Computed values

[PBEsol] Fe2CoNiGe8 (space group Immm), -0.8% biaxial strain in the (010) plane: lattice constant a = 6.033 Å, lattice constant b = 8.069 Å, lattice constant c = 7.990 Å, density = 6.920 g/cm³, mean distance to the nearest neighbour = 2.271 Å, shortest distance from Ni to its first shell of neighbours = 2.294 Å
[HSE06] AlGa3PAs2Sb (space group P1): lattice constant a = 5.742 Å, lattice constant b = 5.742 Å, lattice constant c = 7.027 Å, density = 4.729 g/cm³, mean distance to the nearest neighbour = 2.443 Å
[HSE06] Na2AcLuSe4 (space group P2/m, monoclinic): lattice constant a = 7.420 Å, lattice constant b = 4.280 Å, lattice constant c = 7.439 Å, density = 5.698 g/cm³, mean distance to the nearest neighbour = 2.948 Å, β of the conventional cell = 109.6 °
[PBEsol] Ce2O2Cl5 (space group Cmmm, orthorhombic): lattice constant a = 8.336 Å, lattice constant b = 13.70 Å, lattice constant c = 4.116 Å, density = 3.459 g/cm³, mean distance to the nearest neighbour = 2.449 Å
[r²SCAN] Zr2AgIn (space group I4/mmm, tetragonal), Mg_In center, substituted fraction x = 1/8: lattice constant a = 4.389 Å, lattice constant c = 8.661 Å, mean distance from the doped site to its 12 nearest neighbours = 3.083 Å, change in volume per atom = -0.110 %
[optB86b-vdW] half-Heusler zirconium nickel stannide: lattice constant a = 6.105 Å [measured: a = 6.11 Å (half-Heusler, MgAgAs type)]
[HSE06] Ga2Al3P4As (space group Imm2): lattice constant a = 3.899 Å, lattice constant b = 3.899 Å, lattice constant c = 27.55 Å, density = 3.324 g/cm³, mean distance to the nearest neighbour = 2.380 Å, shortest distance from P to its first shell of neighbours = 2.373 Å
[r²SCAN] YIr2Si2 (space group P4/nmm), +2.4% uniaxial strain along [001]: lattice constant a = 4.079 Å, lattice constant c = 10.06 Å, density = 10.51 g/cm³, mean distance to the nearest neighbour = 2.555 Å, shortest distance from Si to its first shell of neighbours = 2.405 Å, longest distance from Si to its first shell of neighbours = 2.428 Å [measured: unstrained YIr2Si2 (P4/nmm): a = 4.094, c = 9.686 Å (powder XRD)]
[HSE06+D3] triiodoborane (BI3) (space group P63/m, hexagonal), at 2 GPa: lattice constant a = 6.748 Å, lattice constant c = 6.879 Å, density = 4.794 g/cm³, mean distance to the nearest neighbour = 2.101 Å, shortest distance from B to its first shell of neighbours = 2.101 Å, longest distance from B to its first shell of neighbours = 2.101 Å [measured: BI3 (P63/m) at ambient pressure: density 3.96 g/cm³ (298 K); BI3 (hexagonal, P63/m) at ambient pressure: a = 7, c = 7.46 Å (powder, Debye-Scherrer X-ray diffraction)]
[PBEsol] neptunium disilicide (NpSi2) (space group C2/c, monoclinic), +3.6% [010] uniaxial strain: lattice constant a = 5.504 Å, lattice constant b = 5.678 Å, lattice constant c = 7.428 Å, density = 9.000 g/cm³, mean distance to the nearest neighbour = 2.512 Å, shortest distance from Np to its first shell of neighbours = 2.974 Å [measured: unstrained NpSi2 (I41/amd): density 9.08 g/cm³ (X-ray)]
[r²SCAN] In4AlN4As (space group R3m, rhombohedral), -1.2% [0001] uniaxial strain: lattice constant a = 3.565 Å, lattice constant c = 44.90 Å, density = 6.220 g/cm³, mean distance to the nearest neighbour = 2.127 Å, shortest distance from Al to its first shell of neighbours = 1.857 Å, longest distance from Al to its first shell of neighbours = 2.115 Å
[r²SCAN] In2Ga2Sb3As (space group P3m1, trigonal), (0001) plane strained biaxially by +1.5%: lattice constant a = 4.463 Å, lattice constant c = 14.47 Å, density = 5.384 g/cm³, mean distance to the nearest neighbour = 2.683 Å, shortest distance from Sb to its first shell of neighbours = 2.660 Å, longest distance from Sb to its first shell of neighbours = 2.840 Å